r2SCAN meta-GGA run on Mg9In2Sn [P4/mmm] finished: shear modulus G = 23.9 GPa, E = 61.1 GPa, Poisson's ratio (μ) = 0.28, density = 3.53 g/cm3, bulk modulus B = 45.6 GPa, universal anisotropy index A^U = 0.01
r2SCAN meta-GGA run on Zn4MnSe5 [R3m] finished: shear modulus G = 25.9 GPa, E = 68.3 GPa, Poisson's ratio (μ) = 0.32, density = 5.10 g/cm3, bulk modulus B = 62.2 GPa, universal anisotropy index A^U = 0.80; vs measured: Zn0.8Mn0.2Se (alloy, wurtzite, P63mc): density 5.0685 g/cm³ (X-ray density, X-ray diffraction)
r2SCAN meta-GGA run on pyrochlore yttrium dititanate finished: shear modulus G = 111 GPa, E = 281 GPa
r2SCAN meta-GGA run on Pb2TeS [R-3m] finished: shear modulus G = 28 GPa, E = 71 GPa
r2SCAN meta-GGA run on Ca3Ag2In9 [Immm] finished: shear modulus G = 24.3 GPa, E = 62.9 GPa, Poisson's ratio (μ) = 0.29, density = 6.51 g/cm3, bulk modulus B = 50.5 GPa, universal anisotropy index A^U = 0.61
r2SCAN meta-GGA run on Sc2Si3 [Cmcm] finished: shear modulus G = 49 GPa, E = 126 GPa
r2SCAN meta-GGA run on dizinc titanate [Imma] finished: shear modulus G = 65.2 GPa, E = 174 GPa, Poisson's ratio (μ) = 0.34, density = 5.34 g/cm3, bulk modulus B = 176 GPa, universal anisotropy index A^U = 0.85; vs measured: Zn2TiO4 (alloy, Fd-3m): bulk modulus 162 GPa (synchrotron XRD in a diamond-anvil cell); Zn2TiO4 (spinel, Fd-3m): density 5.12 g/cm³
r2SCAN+rVV10 run on BaBi5 [Immm] finished: shear modulus G = 9.8 GPa, E = 27.0 GPa, Poisson's ratio (μ) = 0.38, density = 9.54 g/cm3, bulk modulus B = 37.5 GPa, universal anisotropy index A^U = 4.1
r2SCAN+rVV10 run on indium orthovanadate [Cmcm] finished: shear modulus G = 45 GPa, E = 116 GPa
r2SCAN+U run on MnNbO4 [C2/m] finished: shear modulus G = 50.4 GPa, E = 135 GPa, Poisson's ratio (μ) = 0.35, density = 4.56 g/cm3, bulk modulus B = 142 GPa, universal anisotropy index A^U = 0.68; vs measured: MnNbO4 (rutile, P42/mnm): density 5.02 g/cm³ (293 K, pycnometry)
r2SCAN meta-GGA run on Na4Li8Sn3Sb [Pm-3m] finished: shear modulus G = 20 GPa, E = 48 GPa
r2SCAN meta-GGA run on SrCa3Pd4 [P4/mmm] finished: shear modulus G = 21.1 GPa, E = 56.4 GPa, Poisson's ratio (μ) = 0.34, density = 5.84 g/cm3, bulk modulus B = 57.0 GPa, universal anisotropy index A^U = 0.09
r2SCAN meta-GGA run on CsLi3Pt8Al16 [R-3m] finished: shear modulus G = 40 GPa, E = 106 GPa
r2SCAN meta-GGA run on La2Ru [Pnma] finished: shear modulus G = 18 GPa, E = 46.9 GPa
r2SCAN+rVV10 run on CsNa3P4O12·4H2O [Imm2] finished: shear modulus G = 20 GPa, E = 50 GPa
r2SCAN+U run on FeNbO4 [C2/m] finished: shear modulus G = 61.4 GPa, E = 165 GPa, Poisson's ratio (μ) = 0.34, density = 4.60 g/cm3, bulk modulus B = 177 GPa, universal anisotropy index A^U = 0.62